With HSE06 + SOC, we obtain for p-type carriers in ordered Zr0.5Ti0.5O2 (I4_1/a, No. 88) a Seebeck coefficient S at T = 600 K and doping concentration 1e+18 cm⁻³ of 779 uV/K, a Seebeck coefficient S at T = 600 K and doping concentration 1e+19 cm⁻³ of 581 uV/K, a Seebeck coefficient S at T = 600 K and doping concentration 1e+20 cm⁻³ of 385 uV/K and a Seebeck coefficient S at T = 600 K and doping concentration 1e+21 cm⁻³ of 205 uV/K.
With r2SCAN meta-GGA, we obtain for Ag2 La2 Rh1 (C2/m, No. 12) a free-carrier plasma energy without interband screening of 2.84 eV, a lowest principal unscreened plasma frequency of 2.39 eV, a first (lowest) plasmon energy of 10.78 eV, a plasmonic quality factor −ε1/ε2 at 633 nm of 0.03, a percentage of solar radiation absorbed by an opaque slab of 45 % and a daylight transmittance of a 10 nm film of 30 %.
With r2SCAN meta-GGA, we obtain for C1 I3 Li1 N2 Sr2 (Fd-3m, No. 227) an energy above hull (E_hull) of 0.0 meV/atom, an energy of cohesion of 4.33 eV/atom, a theoretical density of 4.45 g/cc and a spin-orbit-corrected formation energy per atom of -1.422 eV/atom.
With SevenNet-0 (machine-learned potential), we obtain for ordered TiTa0.5Nb0.5Bi (P2_1/m, No. 11) (2:2 superlattice) a B0 of 108 GPa.
With HSE06 + SOC, we obtain for the AlGaN (Al fraction 0.0625)/In0.25Al0.3125Ga0.4375N heterojunction on a (0001) GaN substrate (remark: this method failed a lab check: barrier for holes) a valence band lineup (first layer measured from the second layer) of -0.051 eV.
With r2SCAN+rVV10, we obtain for Au1 La1 Sr1 Te3 (Cmcm, No. 63) a VBM-referenced center of mass of the occupied Te 5s partial DOS of -10.85 eV, a per-atom electron population of the occupied Te(5p) states of 4.8 and a VBM-referenced center of mass of the occupied Te 5p partial DOS of -2.31 eV.
With LDA+U, we obtain for Mg2HgSe2Te (Cm) an electron band mass of 0.12 m0.
With HSE06 hybrid DFT, we obtain for Ca1 Mn2 P2 (P-3m1, No. 164) a theoretical band gap of 1.54 eV.
Calculations on Al6 Sr5 (P-6m2, No. 187) with r2SCAN meta-GGA yield a formation energy of -0.26 eV/atom.
With HSE06 hybrid DFT, we obtain for H2 S1 Si1 Th2 (P-3m1, No. 164) a theoretical direct gap Eg^dir of 0.49 eV.
Calculations on Rb2Ce2Fe4O9 (Cmmm) with r2SCAN+U (remark: One structure of this formula that might lie lower, Rb2Ce2Fe4O9 (from the Materials Project, a second form in space group Cmmm, with 17 atoms in its primitive cell), went uncalculated, so the energy above the hull may be too low) yield an energy above hull (E_hull) of 58 meV/atom.
With HSE06+BSE, we obtain for high-pressure clinoenstatite (MgSiO3) (C2/c) a binding energy Eb of the lowest-energy direct exciton of 0.860 eV, an optical gap (lowest bright exciton) of 5.921 eV and an index of refraction n at a wavelength of 589 nm accounting for electron-hole attraction of 1.688. As measured, MgSiO3 (enstatite) has a refractive index of 1.66 (at 589 nm, single listed value).
Calculations on Cu1 Fe3 (Cmmm, No. 65) with r2SCAN meta-GGA (remark: metallic, and in good metals electrons carry most of the heat) yield a Pugh's ratio B/G of 2.51, a vl of 5.65 km/s, a shear sound velocity of 2.88 km/s, an average acoustic velocity of 3.23 km/s, a Debye temperature θD of 423 K and a minimum lattice thermal conductivity κ_min of 1.2 W/mK.
Calculations on Ac2 Ce1 N3 (Cmc2_1, No. 36) with r2SCAN meta-GGA yield a cell volume per atom of 23.3 Å3/atom.
With r2SCAN with HSE06 band edges, we obtain for a N monovacancy (VN) in Li8 N2 Te1 (I4_1md, No. 109) (growth conditions giving the lowest defect formation energy) a formation energy in the +3 charge state with the Fermi level at the valence band maximum of -2.00 eV, a formation energy in the +2 charge state with the Fermi level at the valence band maximum of -1.85 eV, a formation energy in the +1 charge state with the Fermi level at the valence band maximum of -0.87 eV, a formation energy in the 0 charge state with the Fermi level at the valence band maximum of 2.04 eV, a formation energy in the -1 charge state with the Fermi level at the valence band maximum of 5.44 eV and a formation energy in the -2 charge state with the Fermi level at the valence band maximum of 9.07 eV.
Calculations on Ba3Lu4O9 (R32) with r2SCAN meta-GGA yield a hydrostatic pressure coefficient of the energy gap of 10.5 meV/GPa, a theoretical band gap volume deformation potential of -1.24 eV, a theoretical volume deformation potential of the minimum direct band gap of -1.24 eV and a modulus of hydrostatic compression of 118 GPa.